Computed values

1. Cs2TiCl6 in Fm-3m: r2SCAN unit-cell edge length a 10.31 Å, density 3.187 g/cm3, nearest-neighbor distance averaged over all atoms 2.644 Å, minimum first-shell distance around Cl 2.356 Å, longest center-to-vertex distance in the Cl coordination polyhedron 2.356 Å [measured: a = 10.23 Å, density = 3.28 g/cm³ (298 K)]
2. ilmenite-type LiAsO3 in R-3: r2SCAN unit-cell edge length a 4.818 Å, lattice parameter c 14.15 Å [measured: a = 4.808, c = 14.21 Å (trigonal)]
3. ordered W0.5Mo0.5Si2 in P4/mmm: PBE unit-cell edge length a 3.224 Å, lattice parameter c 7.869 Å
4. Mo2Re2S7Se in P3m1, (0001) biaxial strain, ε = +3%: PBE+D3(BJ) unit-cell edge length a 3.240 Å, lattice parameter c 23.78 Å, density 6.666 g/cm3, nearest-neighbor distance averaged over all atoms 2.416 Å, minimum first-shell distance around Se 2.566 Å, longest center-to-vertex distance in the Se coordination polyhedron 2.566 Å
5. KLiTe in P4/nmm, at 1 gigapascals: PBEsol unit-cell edge length a 4.706 Å, lattice parameter c 7.509 Å, density 3.468 g/cm3, nearest-neighbor distance averaged over all atoms 3.013 Å, minimum first-shell distance around K 3.449 Å, longest center-to-vertex distance in the K coordination polyhedron 3.479 Å [measured: KLiTe (P4/nmm) at ambient pressure: a = 4.839 Å (Guinier X-ray powder diffraction)]
6. LiBaAs in P-6m2, at 1 GPa: PBEsol unit-cell edge length a 4.464 Å, lattice parameter c 4.489 Å, density 4.699 g/cm3, nearest-neighbor distance averaged over all atoms 2.857 Å, minimum first-shell distance around As 2.577 Å, longest center-to-vertex distance in the As coordination polyhedron 2.577 Å
7. GeSi5 in Imm2, Ga at the Ge position, on 1 of 5 sublattice sites: PBE unit-cell edge length a 3.899 Å, unit-cell parameter b 11.71 Å, lattice parameter c 5.535 Å, mean distance between the dopant and its 4 nearest neighbours 2.429 Å, ΔV/V (per-atom volumes) 0.187 %
8. TlBiS2 in R-3m: PBEsol unit-cell edge length a 4.084 Å, lattice parameter c 21.71 Å, density 7.584 g/cm3, nearest-neighbor distance averaged over all atoms 2.904 Å [measured: a = 4.15 Å (rhombohedral)]
9. Mg2Si in Fm-3m: PBEsol unit-cell edge length a 6.323 Å, density 2.015 g/cm3, nearest-neighbor distance averaged over all atoms 2.738 Å, minimum first-shell distance around Mg 2.738 Å, longest center-to-vertex distance in the Mg coordination polyhedron 2.738 Å [measured: a = 6.34 Å (300 K), density = 1.95 g/cm³]
10. NaCl-type LaP, at 4 gigapascals: PBEsol unit-cell edge length a 5.886 Å, density 5.534 g/cm3, nearest-neighbor distance averaged over all atoms 2.943 Å, minimum first-shell distance around La 2.943 Å, longest center-to-vertex distance in the La coordination polyhedron 2.943 Å, relative volume variation -4.577 % [measured: LaP (Fm-3m) at ambient pressure: density = 5.157 g/cm³ (X-ray); LaP (rock-salt, Fm-3m) at ambient pressure: a = 6.01 Å]
11. hcp Zn in P63/mmc, at 15 GPa: PBEsol unit-cell edge length a 2.530 Å, lattice parameter c 4.504 Å, density 8.694 g/cm3, nearest-neighbor distance averaged over all atoms 2.530 Å, minimum first-shell distance around Zn 2.530 Å, longest center-to-vertex distance in the Zn coordination polyhedron 2.684 Å [measured: Zn (P63/mmc) at ambient pressure: a = 2.66, c = 4.93 Å; Zn (hcp, P63/mmc) at ambient pressure: density = 7.1 g/cm³ (298 K)]
12. GaAlAsSb in R3m, (0001) biaxial strain, ε = -1%: PBE unit-cell edge length a 4.181 Å, lattice parameter c 20.86 Å, density 4.629 g/cm3, nearest-neighbor distance averaged over all atoms 2.537 Å, minimum first-shell distance around Sb 2.612 Å, longest center-to-vertex distance in the Sb coordination polyhedron 2.690 Å
13. Nb4Al2CN in P-3m1: PBEsol unit-cell edge length a 3.053 Å, lattice parameter c 13.94 Å, density 6.663 g/cm3, nearest-neighbor distance averaged over all atoms 2.333 Å
14. PdTe2 in P-3m1: PBEsol unit-cell edge length a 4.040 Å, lattice parameter c 5.075 Å, density 8.371 g/cm3, nearest-neighbor distance averaged over all atoms 2.697 Å, minimum first-shell distance around Pd 2.697 Å, longest center-to-vertex distance in the Pd coordination polyhedron 2.697 Å [measured: a = 4.04, c = 5.11 Å (hexagonal), density = 8.29 g/cm³ (CdI2 type, polycrystal)]
15. antifluorite Be2C, at 20 gigapascals: PBEsol unit-cell edge length a 4.192 Å, density 2.708 g/cm3, nearest-neighbor distance averaged over all atoms 1.815 Å, minimum first-shell distance around Be 1.815 Å, longest center-to-vertex distance in the Be coordination polyhedron 1.815 Å, relative volume variation -8.001 % [measured: Be2C (Fm-3m) at ambient pressure: density = 2.42 g/cm³; Be2C (fluorite type, Fm-3m) at ambient pressure: a = 4.342 Å]
16. BeHgS2 in R3m, [0001] axis strained uniaxially by +1.2%: PBEsol unit-cell edge length a 3.709 Å, lattice parameter c 19.41 Å, density 5.899 g/cm3, nearest-neighbor distance averaged over all atoms 2.197 Å, minimum first-shell distance around Be 2.048 Å, longest center-to-vertex distance in the Be coordination polyhedron 2.231 Å
17. wurtzite InN in P63mc, at 1.5 GPa: PBEsol unit-cell edge length a 3.519 Å, lattice parameter c 5.682 Å, density 7.022 g/cm3, nearest-neighbor distance averaged over all atoms 2.145 Å, minimum first-shell distance around In 2.145 Å, longest center-to-vertex distance in the In coordination polyhedron 2.153 Å [measured: InN (P63mc) at ambient pressure: a = 3.544 Å, density = 6.81 g/cm³ (298 K)]
18. AuIn2 in Fm-3m: PBEsol unit-cell edge length a 6.534 Å, density 10.16 g/cm3, nearest-neighbor distance averaged over all atoms 2.829 Å, minimum first-shell distance around In 2.829 Å, longest center-to-vertex distance in the In coordination polyhedron 2.829 Å [measured: a = 6.5 Å (C1 (fluorite or antifluorite type)), density = 10.3 g/cm³]
19. hexagonal close-packed Ag: PBEsol unit-cell edge length a 2.871 Å, lattice parameter c 4.679 Å, density 10.73 g/cm3, nearest-neighbor distance averaged over all atoms 2.867 Å [measured: a = 2.93, c = 4.79 Å (diffraction); Ag (Fm-3m): density = 10.5 g/cm³ (bulk)]
20. rock-salt CaO in Fm-3m: PBEsol unit-cell edge length a 4.776 Å, density 3.419 g/cm3, nearest-neighbor distance averaged over all atoms 2.388 Å [measured: a = 4.8 Å (sodium chloride structure, 298 K), density = 3.35 g/cm³ (theoretical density)]
21. WMoS2Te2 in P-6m2, P at the S position, biaxially strained by -1.6% in the ordered crystal's own (0001) plane, 1 out of 8: rVV10 unit-cell edge length a 3.344 Å, lattice parameter c 13.33 Å, mean distance between the dopant and its 3 nearest neighbours 2.479 Å, ΔV/V (per-atom volumes) -0.741 %
22. NaMgAs in P4/nmm, -1% biaxial strain in the (001) plane: PBEsol unit-cell edge length a 4.332 Å, lattice parameter c 7.161 Å, density 3.020 g/cm3, nearest-neighbor distance averaged over all atoms 2.774 Å, minimum first-shell distance around Na 2.969 Å, longest center-to-vertex distance in the Na coordination polyhedron 3.615 Å [measured: unstrained NaMgAs (P4/nmm): a = 4.417, c = 7.13 Å (diffraction)]
23. CoCuAl3 in P3m1: PBEsol unit-cell edge length a 4.037 Å, lattice parameter c 4.895 Å, density 4.889 g/cm3, nearest-neighbor distance averaged over all atoms 2.411 Å
24. Cs2YAsSe in P-6m2: LDA unit-cell edge length a 4.674 Å, lattice parameter c 10.41 Å, density 4.286 g/cm3, nearest-neighbor distance averaged over all atoms 3.072 Å, minimum first-shell distance around As 2.699 Å, longest center-to-vertex distance in the As coordination polyhedron 2.699 Å